[AMSET without the carriers' screening of phonons (r2SCAN's bands fitted to HSE06's, with spin-orbit coupling)] Bi4Te3S3 (R3m): polar optical phonon (POP) fraction of intrinsic hole scattering at 600 K = 87 %, AMSET p-type PF_best/PF_worst at 600 K and the optimal doping for the best axis = 2.4, doping-optimised p-type AMSET power factor along the most favourable axis at 600 K = 6.3 μW/(cm K²), AMSET electrical conductivity at 600 K for a hole concentration of 10¹⁹ cm⁻³ = 73 S/cm, hole mobility at p = 10¹⁹ cm⁻³ and 600 K (AMSET) = 22 cm²/(V s)
[HSE06] cubic Ta₃NbCo₄Ge₄ (#215), +1% uniaxial strain along [110]: lowest zone-center optical phonon frequency (negative if imaginary) = 118.9 cm-1
[HSE06] anatase TiO₂ (#141), nearest-neighbor Y_{Ti}–Hᵢ pair: magnetic moment (q = +1) = 1 μ_B, magnetic moment (q = 0) = 0 μ_B
[r2SCAN+U] rhombohedral Cs₂Cu₃SnF₁₂ (#166): Cu–F nearest-neighbor distance = 1.90 Å, Sn–F nearest-neighbor distance = 1.98 Å, Cs–F nearest-neighbor distance = 3.10 Å
[r²SCAN] Mg2ZrAl (P4/mmm): shortest Mg–Mg bond length = 2.97 Å, Zr–Al nearest-neighbor distance = 2.97 Å
[r²SCAN] hexagonal BaAuSn (#194), +1.5% biaxial strain in the (11-20) plane, other dimensions held (remark: without LO-TO splitting): highest optical phonon frequency at Γ = 142 cm-1
[PBEsol] Pd3Mg7 (Im-3m): volume = 20 Å³/atom
[r2SCAN+rVV10] rhombohedral Cu₂TcBr₆ (#148): theoretical 1L band gap = 0.74 eV, theoretical minimum vertical band gap of the free-standing layer = 0.78 eV
[HSE06] tetragonal UPSe (#129), +2.4% uniaxial strain along [001] (remark: doubtful): volume = 21 Å³/atom; vs experimental value: unstrained UPSe (P4/nmm): volume 21.30 Å³/atom (diffraction)
[r2SCAN+SOC] trigonal Zr₂N (#164): formation energy from the elements = -1.3 eV/atom
[optB88-vdW] cubic NiSn (#198): lowest zone-center optical phonon frequency (negative if imaginary) = 75.53 cm-1
[r²SCAN] rhombohedral Sc₄Rh₂PdGa (#166): Sc 3d partial density of states at the Fermi level per eV per Sc atom = 0.41, Rh 4d partial density of states at the Fermi level per eV per Rh atom = 0.40, Pd 4d partial density of states at the Fermi level per eV per Pd atom = 0.24, Ga 4s partial density of states at the Fermi level per eV per Ga atom = 0.052, Ga 4p partial density of states at the Fermi level per eV per Ga atom = 0.44